DFT results

Q: What does PET-OMat-S (machine-learned potential) give for Ca₆SeTe₂S₃ (space group C2)?
A: The volume is 27.0 Å³ per atom.

Task: estimate the PBEsol+D3(BJ)-ATM+SOC result for cubic BaSi₂ (+2.4% biaxial strain in the (001) plane).
Answer: volume 24.4 Å³ per atom
Measurements on unstrained BaSi2 (P-3m1) find a volume of 25.20 Å³/atom (diffraction).